First-principles data

At the hybrid DFT (HSE06) level, C2H5IN6PbS (P21/c) shows a calculated band gap Eg of 3.87 eV.

According to DFT (PBEsol), BeAg2SnS4 (I-42m) has a calculated band gap Eg of 0.27 eV.

According to LAK, Ba3Er2P4S16 (Pbcn) (remark: 4f levels left out) has a calculated band gap Eg of 2.97 eV.

According to DD-r2SCANH with spin-orbit coupling, BaSr2Ti2O7 (I4/mmm) has a calculated band gap Eg of 3.95 eV.

According to hybrid DFT (HSE06), TlSrMn2Br8 (P-3) has a calculated band gap Eg of 0.00 eV.

According to DFT (r2SCAN), Co2AuSn2 (P3m1) (under an applied pressure of 3 GPa) has a calculated band gap Eg of 0.00 eV.

At the hybrid DFT (HSE06) level, Rb2KNpO4 (C2/m) shows a calculated band gap Eg of 3.37 eV.

At the hybrid DFT (HSE06) level, NaLiIn2Se4 (I-4) shows a calculated band gap Eg of 2.49 eV.

According to DFT (PBEsol), Cr2Co2C (C2/m) has a calculated band gap Eg of 0.00 eV.

According to hybrid DFT (HSE06), Li12Mg5Zn4S15 (Imm2) has a calculated band gap Eg of 3.91 eV.

According to r2SCAN+SOC, Ti2Co (I4/mmm) (under an applied pressure of 8 GPa) has a calculated band gap Eg of 0.00 eV. When Ti2Co (Fd-3m) at ambient pressure is measured, the band gap is 0 eV (a metal, no gap).

At the DFT (r2SCAN) level, ZrTiCSe (P63mc) shows a calculated band gap Eg of 0.00 eV.